Simulation summary

Calculations on a silver-on-germanium substitution (Ag_Ge) in Fe3Ge (Fm-3m, no. 225) (1 in 8) with r²SCAN yield a unit-cell edge length a of 5.792 Å, an average distance from the dopant site to its 8 nearest neighbors of 2.561 Å and a relative variation of the volume per atom of 2.084 %.
Calculations on C5H9NO3S (P-1, no. 2) with r2SCAN+rVV10 yield an energy above the convex hull of 286 meV atom⁻¹, a cohesive energy (E_coh) of 4.31 eV per atom and a density of 1.53 g/cc.
With PET-OMat-S (machine-learned potential), we obtain for Al2AsPSe6Te2 (P1, no. 1) a cell volume per atom of 30 Å³/atom.
Calculations on Zr3NiO (Cmcm, no. 63) with r²SCAN yield a shear modulus μ of 75 GPa and an E of 194 GPa.
Calculations on Pd6CuZn2 (P42/mnm, no. 136) with r²SCAN yield an absolute value of eQV_zz/h at the zinc nucleus of 2.41 MHz and a highest zero-field quadrupole resonance frequency of the Zn nuclei of 0.662 MHz.
Calculations on Mg2MnWO6 (R3) (at 600 K) with r2SCAN+U yield a size of cubic forces relative to harmonic forces in per cent for classical thermal motion of 23, a four-phonon scattering as a percentage of all scattering of heat-carrying phonons of 10 and a 100 × κC/(κP + κC) of 19.
With r2SCAN+rVV10, we obtain for C24H40N2O12 (P-1, no. 2) an average C Bader charge of 0.30 e, an average H Bader charge of 0.25 e, an average O Bader charge of -1.24 e and an average N Bader charge of -1.12 e.
Calculations on Ba2Pb2Cu2TaO8Cl (P4/mmm, no. 123) with r²SCAN yield a formation enthalpy of -2.1 eV per atom.
Calculations on KAgO2 (Pmmm, no. 47) (-2% biaxial strain in the (001) plane) with PET-MAD-S 1.6 (machine-learned potential) yield a cell volume per atom of 15 Å³/atom.
Calculations on UNCl (P4/nmm) (at 600 K) with r²SCAN yield a median phonon mean free path for heat conduction of 3.6 nm, a median group velocity of heat-carrying phonons of 2.5 km s⁻¹ and a κ-weighted median phonon relaxation time of 2.2 ps.
With GGA-PBEsol, we obtain for BaBO3 (P1, no. 1) a cell volume per atom of 15 Å³/atom.
With r²SCAN, we obtain for TlBi(CO3)2 (C2/c) a C-site Vzz of 3.73 ×10²¹ V/m² and a ηQ(C) of 0.41.
Calculations on electrons in AgNb3O8 (Ibam, no. 72) with HSE06 + SOC yield a Seebeck coefficient at 300 K and a carrier concentration of 1e+18 cm⁻³ of -611 uV/K, a Seebeck coefficient at 300 K and a carrier concentration of 1e+19 cm⁻³ of -413 uV/K, a Seebeck coefficient at 300 K and a carrier concentration of 1e+20 cm⁻³ of -218 uV/K and a Seebeck coefficient at 300 K and a carrier concentration of 1e+21 cm⁻³ of -61 uV/K.
With r²SCAN, we obtain for MgFe6Ge6 (P6/mmm, no. 191) an average phonon frequency of the Mg atoms of 193 cm^-1, an average phonon frequency of the Fe atoms of 213 cm^-1 and an average phonon frequency of the Ge atoms of 165 cm^-1.
Calculations on Sr2SnO4 (Cmce) with GW (G0W0@r2SCAN) yield a computed energy band gap of 5.2 eV. Experimentally, it has an optical gap of 4.6 eV (roughly, at an unstated temperature, by optical absorption).
Calculations on LiLaGe2 (Pnma, no. 62) with r²SCAN yield a reflectance (λ = 450 nm) of 48 %, a reflectance (λ = 550 nm) of 45 %, a reflectance (λ = 633 nm) of 45 % and a reflectance (λ = 650 nm) of 44 %.
Calculations on a magnesium-on-aluminum substitution (Mg_Al) in GaAl2Sb3 (Cc, no. 9) (site 4a at 0.0 0.42 1.0) with r2SCAN+rVV10 with HSE06 band edges yield a (-1/0) defect level above the top of the valence band of 0.03 eV and a (-1/0) defect level below the bottom of the conduction band of 1.56 eV.
Calculations on Ti(0001) in contact with MgWO4(010) with r2SCAN+rVV10 (remark: this method failed its lab check) yield an interfacial cleavage energy of 2.84 J m-2, a W_adh (upper limit 2 × metal surface energy) of 2.84 J m-2 and a θc of 80 deg.
Calculations on Gd3GaO (Pm-3m, no. 221) with r²SCAN (remark: not the ground state) yield a lowest q = 0 optical phonon frequency ν_opt (minus sign if imaginary) of 79.26 cm^-1.
With r2SCAN+rVV10, we obtain for LaTh3As4 (Cmmm) a width of the photon-energy range with hyperbolic dispersion of 0.00 eV and a ⟨ε2^inter⟩ (800–2500 nm) of 1.7.
Calculations on ordered HgAs0.25P1.75 (P1, no. 1) with GGA-PBEsol yield a compression modulus of 63 GPa.
With r2SCAN + SOC, we obtain for electrons in Lu2(CN2)3 (R-3c, no. 167) a maximum power factor divided by relaxation time at 300 K of 19 ×10¹⁰ W/(m K² s), a maximum power factor divided by relaxation time at 600 K of 24 ×10¹⁰ W/(m K² s) and a maximum power factor divided by relaxation time at 900 K of 28 ×10¹⁰ W/(m K² s).
With HSE, we obtain for a zirconium-on-yttrium substitution (Zr_Y) in YSi3N5 (P212121, no. 19) a (-3/-2) defect level above the top of the valence band of 4.72 eV.
Calculations on PdNi2 (P-3m1, no. 164) with rMS-RPBEl yield a net spin moment of 0.6 μB/atom.